Values from experiment

Task: give the experimental result for C10H10NO3 (P-1, 48 atoms per cell, 150 K, diffraction).
Answer: volume of the unit cell 440 Å³

Q: What volume of the unit cell has been measured for GaSbCl6 (P21/c, 32 atoms per cell, diffraction)?
A: 943.2 Å³.

Q: What volume of the unit cell has been measured for C7H9N2O4P (P-1, 46 atoms per cell, 298 K, diffraction)?
A: 462.5 Å³.

Q: What volume of the unit cell has been measured for La3Ga4Cl (I4/mcm, 32 atoms per cell, 293 K, diffraction)?
A: 763.2 Å³.

Q: What volume of the unit cell has been measured for C11H4F3NS (P-1, Z = 2, 150 K, diffraction)?
A: 462 Å³.

Task: give the experimental result for TiNiSn (F-43m, Z = 4, diffraction).
Answer: volume of the unit cell 209.3 Å³

Task: give the experimental result for KZnP2H5O9 (P-1, Z = 2, 298 K, diffraction).
Answer: volume of the unit cell 410.9 Å³

Q: What volume of the unit cell has been measured for C8H10NO4 (P-1, Z = 2, 293 K, diffraction)?
A: 410.1 Å³.

Q: What volume of the unit cell has been measured for LiMn2O4 (cubic spinel, Fd-3m, Z = 8)?
A: 559.3 Å³.

Task: give the experimental result for UIn3 (AuCu3-type cubic, Pm-3m, 4 atoms per cell, quoted from earlier work).
Answer: volume of the unit cell 97.4 Å³

Q: What volume of the unit cell has been measured for SrPt2 (Cu2Mg type (C15), Fd-3m, Z = 8, X-ray diffraction)?
A: 464 Å³.

Q: What volume of the unit cell has been measured for H4WNCl6 (C2/c, 48 atoms per cell, diffraction)?
A: 846.6 Å³.

Task: give the experimental result for Er6Mn23 (Th6Mn23 type, Fm-3m, 116 atoms per cell).
Answer: volume of the unit cell 1870 Å³

Q: What volume of the unit cell has been measured for C5H8AgI2N2 (P-1, 36 atoms per cell, 293 K, diffraction)?
A: 473.3 Å³.

Q: What volume of the unit cell has been measured for La2GeI2 (P-3m1, Z = 1)?
A: 186.4 Å³.

Q: What volume of the unit cell has been measured for KSmP4O12 (C2/c, Z = 4, diffraction)?
A: 964.4 Å³.